Computed values

We ran linear response in PBEsol on tetragonal intermetallic PtCd<sub>3</sub> (space group I4/mmm) and found that its electron-phonon coupling strength is 0.31.
We ran r2SCAN+rVV10 on orthorhombic barium beryllium phosphide Ba<sub>2</sub>BeP<sub>2</sub> (space group Ibam) and found that its volume is 26.4 Å³/atom.
When orthorhombic HoSI (space group Pmmn) is calculated with DFT (r2SCAN), the deformation potential E<sub>def</sub> of the valence band is 1.9 eV.
We ran DFT (r2SCAN) on chalcopyrite CuGaS2 (space group I-42d) and found that its high-frequency dielectric constant is 7.41. In experiments on it, the electronic permittivity is 6.15 (chalcopyrite).
When hexagonal close-packed Li (+1.5% [0001] uniaxial strain) is calculated with DFT (PBEsol), the bulk resistivity at room temperature is 9.8 μΩ cm. Experimentally, unstrained Li (bcc, Im-3m) has a resistivity of 8.6 μΩ cm.
We ran G0W0@HSE06 on SrAgAs (space group P63/mmc) (start: HSE06) and found that its smallest direct quasiparticle gap from G0W0 on top of HSE06 is 0.38 eV and its excess of the smallest direct quasiparticle bandgap over the fundamental one in one-shot GW from HSE06 is 0.00 eV.
When rhombohedral Ag<sub>2</sub>TeBr<sub>6</sub> (space group R-3) is calculated with hybrid DFT (HSE06), the theoretical lowest direct bandgap is 2.93 eV.
We ran DFT (r2SCAN) on Ti2CuAlB5 (space group Cmcm) and found that its magnetic moment per atom is 0.00 Bohr magnetons per atom.
We ran r2SCAN+rVV10 on tetragonal Sc<sub>2</sub>BC<sub>2</sub> (space group I4/mmm) and found that its volume is 11.8 Å³/atom.
We ran DFT (PBEsol) on B2 LuAu (space group Pm-3m) (remark: without LO-TO splitting) and found that its maximum zone-center phonon frequency (no LO-TO splitting) is 90 1/cm.
When monoclinic PbSiO<sub>3</sub> (space group P2/c) is calculated with DFT (r2SCAN), the hole effective mass in the heaviest direction is 12.58 m_e, the splitting between the top two valence bands at the VBM is 0.03 eV, the minimum energy separation to the next conduction band for states near the CBM is 0.00 eV, the minimum splitting between the top two valence bands near the VBM is 0.00 eV, the energy of the lowest opposite-spin conduction state above the conduction band minimum is 0.00 eV and the depth of the highest opposite-spin valence state below the valence band maximum is 0.00 eV.
We ran DFT (r2SCAN) on monoclinic EuTiBO<sub>5</sub> (space group C2/c) (remark: the magnetic order is undecided) and found that its largest site-resolved magnetic moment is 5.93 μ_B, its magnetization is 0.83 T and its energy of the lowest non-ferromagnetic order relative to the ferromagnetic state is 1 meV per magnetic atom.
When tetragonal HfZrGe<sub>2</sub>O<sub>8</sub> (space group I-4m2) is calculated with SevenNet-l3i5 (machine-learned potential), the arithmetic mean of the Voigt and Reuss shear moduli is 83.45 GPa, the Young's modulus (Voigt–Reuss–Hill average) is 219.3 GPa, the single-crystal elastic constant C11 is 344.6 GPa, the single-crystal elastic constant C12 is 74.64 GPa, the single-crystal elastic constant C13 is 134.5 GPa and the single-crystal elastic constant C33 is 421.1 GPa.
We ran PET-OMat-S (machine-learned potential) on LaB6 (space group Pm-3m) (at 5 GPa) and found that its volume is 10.0 Å³/atom. Experiment gives LaB6 (Pm-3m) at ambient pressure a volume of 10.26 Å³/atom (diffraction).
We ran HSE06@PBE on a (11-20) slab of trigonal aluminum gallium arsenide AlGaAs<sub>2</sub> (space group P3m1) (4.0 Å thick film) and found that its theoretical energy band gap is 2.61 eV.
When monoclinic calcium hafnium titanium oxide Ca<sub>2</sub>HfTiO<sub>6</sub> (space group P2<sub>1</sub>/c) is calculated with DFT (r2SCAN), the D<sub>calc</sub> is 5.61 g/cm³, the formation energy ΔE<sub>cp</sub> relative to the most competing phases is 12 meV per atom and the cohesive energy E<sub>c</sub> is 6.76 eV atom⁻¹.
When Co4Te3Se (space group Pmm2) (double counting: fixed, kelvin: 600) is calculated with PBEsol+DMFT at 600 K with a fixed double counting, paramagnetic, the energy gap from paramagnetic DMFT is 0.0 eV, the DMFT mass enhancement 1/Z is 2.3, the Sommerfeld parameter γ per f.u. in dynamical mean-field theory (DMFT) is 39.1 mJ/(mol K²), the largest screened local moment along one axis from paramagnetic DMFT is 0.8 μ_B and the largest DMFT instantaneous local moment m<sub>inst</sub> along the spin quantisation axis is 1.56 μ_B.
We ran DFT (r2SCAN) on tetragonal thallium gold sulfide TlAuS<sub>2</sub> (space group I-42d) and found that its volume is 25.5 Å³/atom.
We ran DFT (PBEsol) on orthorhombic zirconium platinum silicide ZrPtSi (space group Pnma) and found that its arithmetic mean of the Voigt and Reuss shear moduli is 110.5 GPa, its Young's modulus (Voigt–Reuss–Hill average) is 280.0 GPa, its Poisson's ratio (Voigt–Reuss–Hill average) is 0.267, its longitudinal sound velocity v<sub>l</sub> (polycrystalline) is 5.664 km/s, its polycrystalline transverse sound velocity is 3.195 km/s and its elastic Debye temperature θ<sub>D</sub> is 419.3 K.
When CuInS2 (space group P63/mmc) is calculated with r2SCAN+D4 (remark: doubtful), the reciprocal of the direction-averaged inverse hole effective mass is 0.769 m_e. Experimentally, CuInS2 (roquesite, I-42d) has a hole mass of 1.3 m_e (Hall effect).
When trigonal manganese bromide MnBr<sub>2</sub> (space group P-3m1) (transition: Curie) is calculated with r2SCAN+rVV10 fit to orders, the Curie-Weiss temperature from energy mapping is -183 K, the width of the magnon spectrum from mapping the energies of magnetic orders onto a spin model is 33 meV and the spin-wave stiffness D from energy mapping is 102 meV Å². In the lab, MnBr2 (phase not stated) shows a Curie-Weiss temperature of -2 K (70 to 180 K).
We ran DFT (PBEsol) on hexagonal Ta<sub>2</sub>NbCN<sub>2</sub> (space group P-6m2) and found that its min. optical phonon freq. at Γ (imag. as negative) is 122.9 1/cm, its basal-plane ρ<sub>e</sub>-ph at room temperature is 14.77 μΩ cm, its phonon-limited electrical resistivity ρ<sub>c</sub> at room temperature is 66.45 μΩ cm and its electronic MFP λ<sub>e</sub> (T = 300 K) is 7.420 nm.
When orthorhombic SrTaO<sub>2</sub>N (space group P2<sub>1</sub>2<sub>1</sub>2<sub>1</sub>) is calculated with DFT (r2SCAN), the r2SCAN electronic dielectric constant is 6.26.
When tetragonal sodium magnesium gallium sulfide NaMg<sub>2</sub>GaS<sub>4</sub> (space group I-4) is calculated with DFT (r2SCAN), the D<sub>calc</sub> is 2.44 g/cm³, the formation energy ΔE<sub>cp</sub> relative to the most competing phases is 66 meV per atom and the cohesive energy E<sub>c</sub> is 3.73 eV atom⁻¹.